First-principles data

- MgPt6B3 (Cm): r2SCAN meta-GGA reflectance at 450 nm 53 %, reflectance at 550 nm 56 %, reflectance at 633 nm 60 %, reflectance at 650 nm 61 %
- Cs2SrNb2O7 (C2/m): r2SCAN meta-GGA effective mass of holes in the a direction 2.2 m₀, m*h,b 2.2 m₀
- Pt2Al3 (P-3m1), (11-20) slab: r2SCAN meta-GGA E_surf 1.58 J m-2
- Mg3(AsO4)2 (P21/c): r2SCAN meta-GGA elastic stiffness C46 -3.4 GPa
- orthorhombic Y3Ge5, (101) slab, terminated by half a layer of Ge over Ge and Ge and, on the other side, terminated by half a layer of Ge over 2 Ge: r2SCAN meta-GGA average surface energy of the two slab faces 0.86 J m-2, average of the principal surface stresses (mean of both faces, tension positive) 1.5 N/m
- Pt2Ga (Pmma): r2SCAN meta-GGA elastic stiffness C44 91.3 GPa, elastic stiffness C55 54.6 GPa, elastic stiffness C66 91.0 GPa
- monoclinic Cu2GeS3: vdW-DF-cx theoretical smallest valence-to-conduction band gap at the same k-point 0.189 eV; vs observed: band gap = 1.59 eV (exciton photoluminescence)
- Ag4Au5Ga (P-1): r2SCAN meta-GGA shortest Au–Ga distance 2.81 Å, shortest Ag–Au distance 2.85 Å
- HfxW1−xSe2 (x = 0.952) (P-3m1), configurationally random alloy: r²SCAN+rVV10 E_form -1.48 eV/atom
- Zr8O2N3 (R-3m): r2SCAN meta-GGA bulk modulus K 179 GPa
- Fe3Co2Ga3 (R3m): r2SCAN meta-GGA largest atomic magnetic moment 2.93 Bohr magnetons, magnetization 1.19 T, spin polarization ratio at the Fermi energy (absolute value) 41 %, E(lowest non-FM order) − E(FM) 12 meV per magnetic atom
- ScTa3V2Fe12 (I-4m2): r2SCAN meta-GGA E_form -0.05 eV/atom
- Ga2Al2N3As (P3m1), at 10 GPa: HSE06 hybrid DFT wavenumber of the lowest-lying optical phonon at the Brillouin zone centre (negative if imaginary) 35.17 cm^-1
- La3Ni8Ag (R3m): r2SCAN meta-GGA shear modulus μ 36.6 GPa, Young modulus 99.4 GPa, Poisson's ratio σ 0.36, ρ 8.91 g/cc, incompressibility K 116 GPa, universal elastic anisotropy index 0.24
- Sr2FeAl3O8 (P21): r2SCAN meta-GGA bulk modulus K 77 GPa
- Fe3Al2Si4 (Cmcm): r2SCAN meta-GGA magnetic moment 0.00 Bohr magnetons per atom
- Ca6Zn2Sn (Immm): r2SCAN meta-GGA Zn–Zn nearest-neighbor distance 2.46 Å, shortest Ca–Zn distance 3.09 Å, shortest Ca–Sn distance 3.33 Å
- Zr2V6Sb9 (P4/nmm): r2SCAN meta-GGA largest atomic magnetic moment 1.74 Bohr magnetons, magnetization 0.00 T, spin polarization ratio at the Fermi energy (absolute value) 0.00 %
- Sr2MgBi2 (Cmc21): DFT-LDA direction-averaged hole mass mh (harmonic mean) 0.765 m₀
- B3 AlP, antisite P on the Al sublattice: DD-RSH-CAM FWHM at 300 K of the luminescence from hole capture by a centre of charge +1 0.34 eV
- Sc5GeS4 (I4/m): r2SCAN meta-GGA intrinsic London penetration depth from r²SCAN, with any correction for spin-orbit coupling 49 nm, r2SCAN superconducting coherence length in the clean limit, including any spin-orbit correction 1360 nm, λ⟨ω²⟩ (r2SCAN, with any SOC correction) 248 meV², logarithmically averaged phonon energy ħω_log 22.3 meV
- BaZnGe (Cmcm): optB88-vdW theoretical electronic band gap 0.00 eV
- Y4Zr3O12 (P-1): r2SCAN meta-GGA band gap pressure coefficient 6.5 meV/GPa, theoretical V(dE_g/dV) -1.10 eV, theoretical direct band gap deformation potential ∂Eg,dir/∂ln V -0.93 eV, incompressibility K 170 GPa
- MgTa2O6 (Amm2): r²SCAN+D3(BJ) E_form -2.88 eV/atom